Simulation summary

| compound | space group | case | experiment | method | remark | result |
|---|---|---|---|---|---|---|
| barium manganese arsenide | I4/mmm, #139 | on the r2SCAN structure | band gap 0.86 eV (single crystal, infrared transmission) | G0W0 from HSE06 | - | calculated band gap 1.1 eV |
| BaGa2Se2S2 | Cccm, #66 | at 300 K | - | r2SCAN+rVV10 | - | lattice thermal conductivity (a) 5.8 W/(m K); lattice thermal conductivity (b) 2.4 W/(m K); lattice thermal conductivity (c) 2.0 W/(m K) |
| Ba2YAlSe5 | P-1, #2 | substitutional Mg impurity at the Al site (Mg_Al) | - | r2SCAN+rVV10 with HSE06 band edges | further charges may be stable | emission width at 300 K (electron capture at charge 0) 0.45 eV |
| Y2RhPd | P4/mmm, #123 | - | - | DFT-r2SCAN | - | colour CIELAB (L*) 72; colour CIELAB (a*) 8; colour CIELAB (b*) 4; colour CIELAB (C*) 9 |
| FeCo4 | I4/m, #87 | - | - | r2SCAN+DMFT at 600 K with a fixed double counting | - | resistivity's change with a tenth of the assumed scattering rate 17 %; paramagnet's power factor at 600 K by DMFT 0.0 μW/(cm K²); paramagnet's electronic thermal conductivity at 600 K by DMFT 26.3 W/(m K) |
| In2Se5 | Cc, #9 | - | - | r2SCAN + SOC | - | undoped conductivity over relaxation time (900 K) 0.00098 ×10¹⁸ per Ω m s |
| Tl2CdPbS4 | I-42m | - | - | DFT-PBEsol | - | volume 25 Å³ per atom |
| FeRhAs4 | P2/m, #10 | - | - | DFT-r2SCAN | - | volume 16 Å³ per atom |